Simulation summary

When Ga2Ni6N (P4/mmm) is calculated with r²SCAN, the electrons per atom (filled shells, N 2p) is 4.3 and the band centre from the Fermi level (filled shells, N 2p) is -7.27 eV.
When Ni2LuO4 (Fd-3m) is calculated with r²SCAN+U, the nearest neighbours (Ni–O) is 2.03 Å and the nearest neighbours (Lu–O) is 2.08 Å.
Measurements on undoped LiNbO3 (R3c) find an optical gap of 3.7 eV (single crystal). We ran HSE06 on the point defect Rh_Nb in ilmenite-type lithium metaniobate (R-3) (substituted fraction x = 1/8) and found that its calculated widest gap near the Fermi level is 2.174 eV, its calculated gap between filled and empty levels is 1.530 eV, its net spin moment of the cell is 2 μB and its largest spin moment on one atom is 1.142 μB.
When TiPtF4 (P-1) is calculated with r²SCAN+U, the volume is 12.9 Å³/atom.
When AuY2Te (Cmcm) is calculated with r²SCAN, the density is 7.80 g/cm³, the energy above competing phases is 28 meV/atom, the cohesive energy is 4.73 eV/atom and the states at Fermi level is 0.48 per eV per atom.
We ran r²SCAN on ordered VW2.5Mo2.5 (C2/m) and found that its elastic constant (C44) is 157 GPa, its elastic constant (C55) is 124 GPa, its elastic constant (C66) is 115 GPa, its elastic constant (C15) is -26.8 GPa, its elastic constant (C25) is 15.0 GPa and its elastic constant (C35) is 11.1 GPa.
We ran r²SCAN on inverse spinel magnesium indate (P4122) and found that its volume is 12.5 Å³/atom.
We ran r²SCAN with spin–orbit coupling on electrons in BaAgF5 (P-1) (remark: The undoped crystal's own electrons and holes change the coefficient by 10 μV/K or more up to 10¹⁹ per cm³ at 900 K, and the second set's often at heavier doping and lower temperature too. Those values hang on the gap, and on giving electrons and holes the same relaxation time. r2SCAN usually makes a gap too narrow. HSE06 gives these bands a gap of 2.98 eV; The electrons are so heavy that they may hop rather than move in bands, which the calculation assumes) and found that its highest power factor over relaxation time (300 K) is 5.5 ×10¹⁰ W/(m K² s), its highest power factor over relaxation time (600 K) is 4.6 ×10¹⁰ W/(m K² s) and its highest power factor over relaxation time (900 K) is 3.8 ×10¹⁰ W/(m K² s).
When Sn4CaTe5 (I4/mmm) is calculated with r²SCAN+rVV10, the elastic constant (C11) is 85.1 GPa, the elastic constant (C12) is 46.9 GPa, the elastic constant (C13) is 5.2 GPa, the elastic constant (C33) is 123 GPa, the elastic constant (C44) is 14.6 GPa and the elastic constant (C66) is 61.9 GPa.
We ran RPA+ on r²SCAN's orbitals on Cl migration by the interstitial mechanism in ZrO2 (tetragonal, charge -1) (remark: The r2SCAN search in the smaller supercell gave a path whose top lies 0.7 eV above this path's highest saddle in that same cell; With this defect the whole of the smaller supercell can distort from the tetragonal structure, and fall in r2SCAN by 1.8 eV; The lowest form's or the saddle's largest moves, in the smaller cell and then in HSE06, add up to over 0.8 Å, so HSE06's value is less sure; this method missed its lab check) and found that its migration barrier (within the (0 0 1) plane) is 1.00 eV.
We ran r²SCAN on ordered Hf0.5Ti1.5N (Amm2) and found that its density is 7.39 g/cm³, its energy above competing phases is 27 meV/atom and its states at Fermi level is 0.46 per eV per atom.
When ZnTiLa2As2O2 (P-4m2) is calculated with r²SCAN, the electrons per atom (filled shells, O 2p) is 4.7 and the band centre from the Fermi level (filled shells, O 2p) is -4.72 eV.
We ran r²SCAN+U on NiAsO2 (P1) and found that its energy above hull is 273 meV/atom and its density is 5.13 g/cm³.
When CaMg3 (Cmcm) is calculated with r²SCAN, the interband ε2 (3 eV) is 3.3 and the interband ε2 (5 eV) is 2.2.
When YLaI5 (P21/m) is calculated with r²SCAN+rVV10, the energy above hull is 20 meV/atom, the cohesive energy is 3.90 eV/atom, the density is 5.36 g/cm³ and the formation energy with spin-orbit coupling is -1.615 eV/atom.
We ran HSE06 with spin–orbit coupling on n-type carriers in Ca4GeN4 (P21/c) and found that its Seebeck coefficient at 300 K (doping 1e+18 per cm³) is -368 μV/K, its Seebeck coefficient at 300 K (doping 1e+19 per cm³) is -181 μV/K and its Seebeck coefficient at 300 K (doping 1e+20 per cm³) is -55 μV/K.
Experimentally, ThK5F9 (Cmc21) has a density of 3.66 g/cm³ (single crystal, calculated from X-ray cell, X-ray diffraction). When ThK5F9 (Cmc21) is calculated with r²SCAN, the energy above hull is 3 meV/atom, the cohesive energy is 4.71 eV/atom, the density is 3.76 g/cm³ and the formation energy with spin-orbit coupling is -3.505 eV/atom.
When p-type carriers in Bi2Ca2O5 (P-1) is calculated with r²SCAN with spin–orbit coupling (remark: The holes are so heavy that they may hop rather than move in bands, which the calculation assumes), the Seebeck coefficient at 600 K (doping 1e+18 per cm³) is 733 μV/K, the Seebeck coefficient at 600 K (doping 1e+19 per cm³) is 534 μV/K, the Seebeck coefficient at 600 K (doping 1e+20 per cm³) is 336 μV/K and the Seebeck coefficient at 600 K (doping 1e+21 per cm³) is 138 μV/K.
As measured, Bi2O3 (P-421c) has a volume of 16.91 Å³/atom (diffraction). When bismuth sesquioxide (Bi2O3) (P-1) (spin polarization neglected) is calculated with r²SCAN, the volume is 18.0 Å³/atom.
When PtSn2S4Se2 (C2/m) (biaxially strained by +0.5% in the (100) plane) is calculated with r²SCAN+D3(BJ), the energy relative to the unstrained cell is 0.238 meV/atom and the mean in-plane stress, positive in tension is 0.330 GPa.
When MgGe2VO6 (P21/c) is calculated with r²SCAN+U shifted to the HSE06 gap, the refractive index at 589 nm (along b) is 1.86, the refractive index at 589 nm (nearly perpendicular to the ab plane) is 1.86 and the refractive index at 589 nm (at 3° from a) is 1.90.
We ran r²SCAN on PdTi2Hf (P4mm) and found that its field gradient Vzz (Hf) is 2.31 ×10²¹ V/m², its field gradient's asymmetry (Hf) is 0.00, its quadrupole coupling size (Hf) is 188 MHz, its highest NQR line (Hf) is 40.4 MHz, its field gradient Vzz (Pd) is -7.53 ×10²¹ V/m² and its field gradient's asymmetry (Pd) is 0.00.
We ran HSE06 with spin–orbit coupling on Sc2Pt3Si2 (Pbam) and found that its undoped Seebeck coefficient (300 K) is 16 μV/K, its undoped Seebeck coefficient (600 K) is 22 μV/K and its undoped Seebeck coefficient (900 K) is 21 μV/K.
When PtRh5Ni6 (Immm) is calculated with r²SCAN, the volume is 12.6 Å³/atom.